{"formula": "CuYS2", "sg": "P212121, No. 19", "xc": "r2SCAN", "average linear thermal expansion coefficient at 300 K [10⁻⁶/K]": 15.1, "fully quasi-harmonic thermal expansion coefficient at 300 K [10⁻⁶/K]": 16.9, "Grüneisen parameter γ at 300 K": 1.84, "(∂P/∂T)_V at 300 K [MPa/K]": 3.5, "zero-point lattice expansion ΔV/V [% of volume]": 0.58, "volume V at T = 300 K [Å^3/atom]": 20.33, "observed": "CuYS2 (Pnma): volume = 21.06 Å³/atom (diffraction)"}
{"formula": "Ag3BiCd2O6", "sg": "C2/m", "xc": "r2SCAN", "average linear thermal expansion coefficient at 300 K [10⁻⁶/K]": 6.9, "average linear CTE (300–1000 K) [10⁻⁶/K]": 8.2, "fully quasi-harmonic thermal expansion coefficient at 300 K [10⁻⁶/K]": 7.1, "Grüneisen parameter γ at 300 K": 0.88, "(∂P/∂T)_V at 300 K [MPa/K]": 2.0, "zero-point lattice expansion ΔV/V [% of volume]": 0.63}